Simulation summary

When HoLuPt (P-62m) is calculated with PBE, the calculated density is 12.27 g/cm^3, the E_hull (compound itself excluded from the hull) is 43 meV/atom and the total DOS at the Fermi energy is 1.03 per eV per atom. We ran r2SCAN on PbCu2O4 (I41/a) and found that its transport spin polarization for the optimal current direction is 0.0 %, its largest altermagnetic band splitting is 0.00 eV, its average AM spin splitting is 0.000 eV and its altermagnetic (AM) stabilisation energy ΔE = min(E_non-AM) − min(EAM) is -7.4 meV per magnetic atom. We ran GW (G0W0 from PBE) on cubic AlAs (under uniaxial strain of +4.5% in the [001] direction, other dimensions fixed) and found that its calculated minimum direct energy gap is 2.474 eV. Measurements on unstrained AlAs (F-43m) find a smallest direct gap of 3.13 eV. We ran PBE on alpha-AlH₃ (6 GPa) and found that its mean atomic volume is 7.5 Å3/atom. Experimentally, AlH3 (Pnnm) at ambient pressure has a volume of 9.52 Å³/atom (293 K, diffraction).